First-principles data

We ran r²SCAN+D3(BJ)-ATM on InGa2AlAs4 in Pmm2 (+2.4% biaxial strain in the (100) plane) and found that its mean atomic volume is 24.7 Å^3/atom. We ran r2SCAN on Co2FeAl in Fm-3m and found that its largest local moment is 2.93 μ_B, its magnetic polarization J is 1.29 T and its Fermi-level spin polarization magnitude is 64 %. As measured, it has a saturation magnetisation of 1.23 T (bulk). As measured, CoFe0.5Al0.5 (Pm-3m) has an ordered moment of 2.68 μB (film, 10 nm, for Fe, 300 K, XMCD sum rules). When VGaF$_6$ in R$\bar{3}$ is calculated with r²SCAN+U, the E$_{hull}$ is 0.0 meV per atom and the ρ is 4.05 g/cc. We ran r²SCAN+U+rVV10 shifted to the HSE06 gap on MnBa$_2$RbCl$_8$ in P$\bar{1}$ and found that its refractive index n (λ → ∞) is 1.83, its high-frequency dielectric constant ε$_∞$ is 3.36, its optical constant n at 589 nm is 2.00, its long-wavelength Δn is 0.191, its birefringence Δn at 589 nm is 0.693 and its direct-transition absorption onset at α = 1 × 10⁴ cm⁻¹ is 1.89 eV. When OsYNaH$_6$ in F$\bar{4}$3m (at 4 GPa) is calculated with HSE06+BSE, the refractive index n at 589 nm with electron-hole interaction is 2.451. We ran r²SCANh on ε-TeI$_4$ and found that its calculated band gap is 2.55 eV. We ran r²SCAN+U on the (1 1 1) facet of MoHgO$_4$ in C2/c (on: cation) and found that its E$_{ads}$ (H$_2$O, metal/metalloid ion site) is -0.72 eV, its E$_{ads}$ (NH$_3$, metal/metalloid ion site) is -0.85 eV and its E$_{ads}$(H$_2$O) − E$_{ads}$(NH$_3$) on a metal or metalloid ion is 0.13 eV. When Cd$_6$Te$_5$Se in Cm (+2.25% biaxial strain in the (010) plane) is calculated with HSE06, the lowest Γ-point phonon frequency excluding acoustic modes (imaginary reported as negative) is 29.69 cm⁻¹. When Ni$_2$Y$_2$Si$_2$C in C2/m is calculated with r2SCAN, the electric field gradient V$_{zz}$ at Si is 2.99 ×10²¹ V/m², the Si quadrupolar asymmetry parameter η$_Q$ is 0.46, the electric field gradient V$_{zz}$ at C is 2.25 ×10²¹ V/m² and the C quadrupolar asymmetry parameter η$_Q$ is 0.25. When the (101) surface of NiRuAl2 in P4/mmm (no spin) is calculated with r2SCAN, the surface formation energy is 2.61 J/m². We ran r²SCAN+U on SrFePoO6 in C2 and found that its hole effective mass at 5 degrees from the crystallographic a direction is 3.4 m₀, its m$_h$* (∥ b) is 13 m₀ and its effective mass of holes at 5° to the ab-plane normal is 20 m₀. We ran revPBE+D3 on IrCr$_3$ in Pm$\bar{3}$n and found that its unit-cell parameter a is 4.606 Å. As measured, it has a = 4.678 Å (A15). We ran r2SCAN on ThGe2 in Cmmm and found that its mean atomic volume is 23.5 Å^3/atom. We ran r²SCAN+rVV10 on Be (0001) on a Si$_3$Ge (112) [diamond structure (110)] substrate and found that its smallest cross-interface atomic separation is 2.29 Å and its interfacial dipole is 0.844 eV. When Ta$_2$Te$_3$ (20$\bar{1}$) on a MgAu (100) substrate is calculated with r²SCAN+rVV10, the separation work is 0.98 J/m², the smallest cross-interface atomic separation is 2.70 Å and the V$_{CPD}$ is 1.39 eV. We ran r²SCAN+rVV10 on the (2 1 1) facet of Cs$_5$P$_2$I in I4/mcm (remark: perhaps lowered by a distortion) and found that its surface formation energy is 0.31 J/m².